r²SCAN run on orthorhombic Sc5MnPt6 (Immm, #71) finished: calculated bandgap energy = 0.00 eV
HSE06 run on tetragonal Cu2GaAlS4 (I-4, #82) finished: calculated bandgap energy = 2.61 eV
r2SCAN+U run on rhombohedral TlIn2NpBr6 (R3, #146) finished: calculated bandgap energy = 2.73 eV
HSE06 run on tetragonal MgYGe (I4/mmm, #139), (001) facet, 15.1 Å film finished: calculated bandgap energy = 0.00 eV
HSE06 run on trigonal K3CaMn2Br9 (P-3m1, #164) finished: calculated bandgap energy = 4.85 eV
r²SCAN run on Ta7CuC8 (Fm-3m) finished: calculated bandgap energy = 0.00 eV
PBEsol+SOC run on Li3CrMo2O6 (C2/m) (remark: not the ground state) finished: calculated bandgap energy = 0.00 eV
LDA run on trigonal W3MoS2Se4Te2 (P3m1, #156) (remark: doubtful: the smearing may have much effect on the result) finished: calculated bandgap energy = 0.21 eV
HSE06 run on orthorhombic Rb2ZrH6 (Ama2, #40) finished: calculated bandgap energy = 4.05 eV
LDA run on triclinic C2INO (P-1, #2), on the lattice of C2BrNO finished: calculated bandgap energy = 1.01 eV
HSE06 run on Gd-211 (Gd211) finished: calculated bandgap energy = 3.63 eV
HSE06 run on monoclinic Na2NiZnO4 (P2/m, #10), -1.2% uniaxial strain along [100] (remark: doubtful) finished: calculated bandgap energy = 1.20 eV
r2SCAN+D4 run on hexagonal gallium(II) sulfide, started as P63/mmc finished: calculated bandgap energy = 1.95 eV; vs observed: band gap = 2.5 eV
r2SCAN+rVV10 run on orthorhombic La5RhBi2 (Pnma, #62) finished: calculated bandgap energy = 0.00 eV
DD-r2SCANH with spin-orbit coupling run on triclinic Zn(OH)2·H2O (P1, #1) finished: calculated bandgap energy = 7.83 eV
r2SCAN+rVV10 run on monoclinic In3GaTe2SeS (Cm, #8), +2.25% shear strain between [001] and [010] finished: calculated bandgap energy = 0.86 eV
HSE06+D3 run on 3R-indium monoselenide, +3% shear strain between [1-100] and [0001] finished: calculated bandgap energy = 1.21 eV; vs observed: unstrained InSe (rhombohedral, R3m): band gap = 1.32 eV (indirect)
SOGGA11-X run on orthorhombic AuCOBr (Pmmn, #59) finished: calculated bandgap energy = 5.90 eV
r2SCAN+rVV10 run on triclinic SrAg2SnSeS3 (P1, #1) finished: calculated bandgap energy = 0.41 eV
r²SCAN run on C16 Zr2Ni (I4/mcm, #140) finished: calculated bandgap energy = 0.00 eV; vs observed: band gap = 0 eV (a metal, no gap)
rVV10 run on triclinic C10H4Cl5NO2S (P-1, #2), -2% uniaxial strain along [001] finished: calculated bandgap energy = 1.97 eV
HSE06 run on Y0.625La0.375VO3 (P2_1/c, #14), random alloy finished: calculated bandgap energy = 2.45 eV
vdW-DF run on TaNi (P4/nmm), +1.5% biaxial strain in the (001) plane finished: calculated bandgap energy = 0.00 eV
HSE06 run on rhombohedral MnGe(SO4)3 (R3c, #161) finished: calculated bandgap energy = 3.68 eV
r²SCAN run on VFe3Pt4 (Pmma) finished: calculated bandgap energy = 0.00 eV
WC run on trigonal NaInSnF6 (P312, #149) finished: calculated bandgap energy = 2.33 eV
QSGW run on BiCuPdS3 (P212121) finished: calculated bandgap energy = 1.26 eV
HSE06 run on CsSH (I4/m) finished: calculated bandgap energy = 4.56 eV
DD-RSH-CAM with spin-orbit coupling run on NaLuO2 (R-3m) finished: calculated bandgap energy = 7.33 eV
PBEsol run on orthorhombic Co6Mg3Al2Si (Immm, #71) finished: calculated bandgap energy = 0.00 eV
HSE06 run on cubic Ba2PtHfO6 (Fm-3m, #225) finished: calculated bandgap energy = 3.50 eV
HSE06 run on monoclinic Ba2Hf3Nb4O18 (P2_1/c, #14) finished: calculated bandgap energy = 4.94 eV